Computed values

PET-OMAD-S (machine-learned potential) gives rhombohedral Cu3Se2 [R32, No. 155] (+1.2% biaxial strain parallel to (0001)) a volume of 16 Å³/atom. Measurements on unstrained Cu3Se2 (P-421m) find a volume of 17.54 Å³/atom (diffraction).

r²SCAN shifted to the HSE06 gap gives trigonal LaYCu2O4 [P-3m1, No. 164] a refractive index at long wavelengths of 2.05, an electronic permittivity of 4.22, a refractive index at 589 nm of 2.14, a birefringence at long wavelengths of 0.126, a birefringence at 589 nm of 0.163 and a Abbe number of 16.

hybrid DFT (HSE06) predicts that Li4CrReO6 [C2] has a sizes of the largest moments within atomic spheres (Cr) of 2.43 μB and a sizes of the largest moments within atomic spheres (Re) of 0.90 μB.

DFT (r2SCAN) gives V2FeCoIr2Al2 [P-4m2] a field gradient Vzz (V) of 0.59 ×10²¹ V/m², a field gradient's asymmetry (V) of 0.10, a quadrupole coupling size (V) of 0.740 MHz, a highest NQR line (V) of 0.158 MHz, a field gradient Vzz (Fe) of -2.00 ×10²¹ V/m² and a field gradient's asymmetry (Fe) of 0.00.